Simulation summary

Rh on H-terminated diamond(001) was studied in r2SCAN with HSE06 band edges (remark: this method failed its lab check), where its electron barrier equals 4.69 eV and its hole barrier equals 0.61 eV.
silver aluminum selenide (103) on top of silver aluminum sulfide (103) was studied in r2SCAN+rVV10 with HSE06 band edges (remark: not checked against measurements), where its valence offset (film less substrate) equals 0.60 eV and its conduction offset (film less substrate) equals -0.28 eV.
In experiments on SrZnO2 (Pnma), the band gap is 3.95 eV (nanostructure, optical absorption edge). Within DD-r2SCANH with spin-orbit coupling, SrZnO₂ (strontium zinc oxide) in Pnma is found to have a calculated band gap of 5.0 eV.
Within LC-ωPBE+SOC, ordered Cs₂MgSn₀.₅Si₀.₅ in Amm2 is found to have a lowest optical phonon at the zone centre (negative if imaginary) of 34.82 cm⁻¹.
Within r2SCAN+rVV10, amorphous Hf54Zr20Y15Si11 oxynitride with 35% N (remark: a learned potential made the glass) is found to have a harmonic heat capacity (100 K) of 0.130 J/(g K), a harmonic heat capacity (150 K) of 0.195 J/(g K), a harmonic heat capacity (200 K) of 0.245 J/(g K), a harmonic heat capacity (250 K) of 0.284 J/(g K), a harmonic heat capacity (300 K) of 0.313 J/(g K) and a harmonic heat capacity (400 K) of 0.350 J/(g K).
V₃PuCs₂F₁₂ in C2/m was studied in r2SCAN+U, where its formation energy equals -3.3 eV/atom.
LiHgNpCl6 in P312 was studied in r2SCAN+rVV10 shifted to the HSE06 gap, where its refractive index at 589 nm (across c) equals 2.56 and its refractive index at 589 nm (along c) equals 2.72.
Within HSE06, the (11-20) surface of CuCrO2 in R-3m (ending in CuCrO2 over CuCrO2, from the bulk band edges) is found to have a surface ionization energy of 5.3 eV.